DFT results

Formula & Symmetry & experiment & Functional & Result \\
\hline
LaTi(PO₄)₂ & C2 & - & HSE06 hybrid DFT & calculated smallest direct gap 3.43 eV \\
K₂LiTaO₄ & I4̄ & - & HSE06 hybrid DFT & calculated smallest direct gap 5.93 eV; calculated SOC-corrected band gap 5.92 eV; calculated minimum direct band gap with spin-orbit coupling 5.92 eV \\
KInAs & C2/m & - & HSE06 hybrid DFT & calculated smallest direct gap 1.19 eV; calculated SOC-corrected band gap 0.90 eV \\
CdO & P63/m & CdO (rock salt, Fm-3m): smallest direct gap = 2.3 eV & r2SCAN meta-GGA & calculated smallest direct gap 0.50 eV \\
La2MgGeO6 & R-3 & - & HSE06 hybrid DFT & calculated smallest direct gap 6.24 eV; theoretical density 6.69 g/cm3; signed distance to the hull of all other phases (positive above) 3 meV per atom \\
NaLiAl₂TiSi₃O₁₂ & P2₁ & - & HSE06 hybrid DFT & calculated smallest direct gap 5.70 eV \\
RbInTe₂ & C2/c & - & HSE06 hybrid DFT & calculated smallest direct gap 2.21 eV; calculated SOC-corrected band gap 1.94 eV \\
Sr₂OTe & P4/nmm & - & HSE06 hybrid DFT & calculated smallest direct gap 2.80 eV \\
ordered CdTe₀.₇₅S₀.₂₅ & Pmm2 & - & GW (G₀W₀@r2SCAN) & calculated smallest direct gap 1.56 eV; quasiparticle renormalization factor Z at the VBM 0.77; CBM quasiparticle weight Z 0.80; calculated SOC-corrected band gap 1.38 eV; calculated minimum direct band gap with spin-orbit coupling 1.38 eV \\
CsTlSeO₃ & P3̄m1 & - & HSE06 hybrid DFT & calculated smallest direct gap 3.87 eV; calculated SOC-corrected band gap 3.59 eV; calculated minimum direct band gap with spin-orbit coupling 3.62 eV \\
scheelite-type potassium perrhenate & - & - & HSE06 hybrid DFT & calculated smallest direct gap 5.62 eV; calculated SOC-corrected band gap 5.58 eV \\
Ba₃UTe₇ & Imm2 & - & HSE06 hybrid DFT & calculated smallest direct gap 0.65 eV \\
TlAg₂CrCl₈ & P2/m & - & HSE06 hybrid DFT & calculated smallest direct gap 1.43 eV; calculated SOC-corrected band gap 1.44 eV \\
CaZn₂Sb₂ & P3̄m1 & band gap = 0.26 eV (polycrystal, thermal gap from the Seebeck maximum) & r2SCAN meta-GGA & calculated smallest direct gap 0.14 eV; calculated SOC-corrected band gap 0.00 eV \\
HgTlAt & P4/nmm & - & HSE06 hybrid DFT & calculated smallest direct gap 1.84 eV; calculated SOC-corrected band gap 0.54 eV; calculated minimum direct band gap with spin-orbit coupling 1.44 eV \\
chalcopyrite cadmium tin arsenide & I4̄2d & band gap = 0.26 eV & r2SCANh & calculated smallest direct gap 0.36 eV \\
Ba2NbMoO6 & Fm-3m & - & HSE06 hybrid DFT & calculated smallest direct gap 1.55 eV; theoretical density 6.81 g/cm3; signed distance to the hull of all other phases (positive above) -22 meV per atom \\
RbMnBrCl2 & R-3m & - & HSE06 hybrid DFT & calculated smallest direct gap 5.11 eV \\
Na₂MoO₃ & P1̄ & - & r2SCAN+U & calculated smallest direct gap 1.67 eV; calculated SOC-corrected band gap 1.62 eV \\
Rb6MgTl6Sn6 & R-3 & - & HSE06 hybrid DFT & calculated smallest direct gap 0.95 eV; calculated SOC-corrected band gap 0.69 eV \\
CaZr(AsO₄)(PO₄) & I4̄m2 & - & HSE06 hybrid DFT & calculated smallest direct gap 5.83 eV \\
Ni₂SiO₄ (nickel orthosilicate) & Pmma & - & r2SCAN+U & calculated smallest direct gap 3.19 eV \\
NbVO₅ & Pnma & - & HSE06 hybrid DFT & calculated smallest direct gap 3.32 eV; calculated SOC-corrected band gap 3.26 eV \\
Ba₆Zn₆ZrS₁₄ & I4/mcm & - & HSEsol & calculated smallest direct gap 2.60 eV; calculated SOC-corrected band gap 2.54 eV; theoretical density 4.54 g/cm3; signed distance to the hull of all other phases (positive above) 4 meV per atom \\